Task: estimate the r²SCAN+U result for BaSrMn2O6 (space group P63/mmc).
Answer: nearest-neighbour bond length d(Mn–O) 1.90 Å, nearest-neighbour bond length d(Ba–O) 2.78 Å and nearest-neighbour bond length d(Sr–O) 2.79 Å

Task: estimate the r2SCAN result for TaTi₂Zn₃ (space group P4/mmm).
Answer: abs(m_spin) on Ti (SOC) 0.78 μB

Task: estimate the r²SCAN+rVV10 result for HgSe₂Zn (space group Pmn2₁) (300 K).
Answer: lattice thermal conductivity along the a axis 1.1 W/(m K), κ_lat (b axis) 0.51 W/(m K) and lattice part of the thermal conductivity along c 0.75 W/(m K)

Q: What does r2SCAN give for Pb₁₃Pr₃Rh₄ (space group Pm-3n)?
A: The nearest-neighbour bond length d(Rh–Pb) is 2.76 Å, the shortest Pb–Pb bond length is 3.13 Å and the nearest-neighbour bond length d(Pr–Pb) is 3.53 Å.

Task: estimate the Stillinger-Weber (force field) result for Hg₃S₂Se (space group Cmc2₁).
Answer: atomic volume 26 A^3/atom

Task: estimate the r2SCAN result for Sr2MgCuZn2 (space group Ibam).
Answer: bare Drude plasma energy 3.53 eV, smallest eigenvalue of the unscreened plasma frequency tensor 2.32 eV, lowest volume plasmon energy Ep 9.82 eV, Q_LSP (−ε′/ε″) at 633 nm 0.58, solar absorptance of an opaque sample 34 % and visible light transmission (VLT) through a 10 nm film 31 %

Task: estimate the AM05 result for the In(Ge) defect (site 3 of 3) in Ca₅Ge₃O (space group Fmmm) (1 out of 12) (remark: doubtful: it includes the strain energy of another functional's geometry).
Answer: substitution energy 0.6 eV

Q: What does r²SCAN+rVV10 give for Rb₃S₆TiU₂ (space group C2/m)?
A: The magnetisation μ0M is 0.26 T and the P(EF) is 100 %.

Task: estimate the r²SCAN, at 300 K with vibrations result for schiavinatoite (BNbO₄).
Answer: r2SCAN volume at 300 K including vibrational effects 8.95 A^3/atom
Measurements on it find a volume of 8.81 Å³/atom (diffraction).

Q: What does r2SCAN give for LaPdZn (space group P-62m)?
A: The bulk modulus K is 78 GPa.

Q: What does r2SCAN give for Sr2Zn2SiN4 (space group C2/c)?
A: The total magnetic moment per atom is 0.0 μB/atom.

Q: What does HSE06 give for the (100) surface of Zn5SSe2Te2 (space group I-4m2) (6.1 Å film)?
A: The surface energy per unit area is 0.3 J/m².

Task: estimate the PET-OMat-S+D3(BJ) (machine-learned potential) result for LiYPtPb (space group F-43m).
Answer: lowest q = 0 optical phonon frequency ν_opt (minus sign if imaginary) 109.9 1/cm

Q: What does r²SCAN+rVV10 give for As₂Rb₃Sc (space group Ibam)?
A: The modulus of rigidity is 9.6 GPa, the modulus of elasticity is 24.7 GPa, the Poisson ratio is 0.28, the theoretical density is 3.44 g/cm3, the inverse volume compressibility is 18.4 GPa and the elastic anisotropy (universal index) is 0.46.

Task: estimate the RPA+ on HSE06's orbitals result for interstitial argon (Arᵢ) diffusion in ordered zinc-blende As₂GaIn (neutral charge state) (remark: In r2SCAN, at the highest saddle, a mostly filled level lies 0.19 eV above the host's conduction edge, so with that method's gap the defect may not hold this charge there; The program warned of gap_may_close).
Answer: ΔEm for migration in the (0 0 1) plane 0.85 eV

Q: What does PBEsol give for Pt2NiAg3 (space group C2/m)?
A: The density of states within about 0.2 eV of the Fermi energy is 0.616 states/eV per atom, the polycrystalline shear modulus in the Voigt-Reuss-Hill approximation is 58.91 GPa, the Young's modulus (Voigt–Reuss–Hill average) is 159.9 GPa, the VRH Poisson's ratio is 0.357, the polycrystalline longitudinal sound velocity is 4.299 km/s and the speed of sound (shear waves, polycrystal) is 2.027 km/s.